Simulation summary

| compound | space group | theory | volume [Å^3/atom] | experiment |
|---|---|---|---|---|
| monoclinic Sn2(SO4)F2·H2O | P21/c | r²SCAN+rVV10 | 13 | volume 13.54 Å³/atom (diffraction) |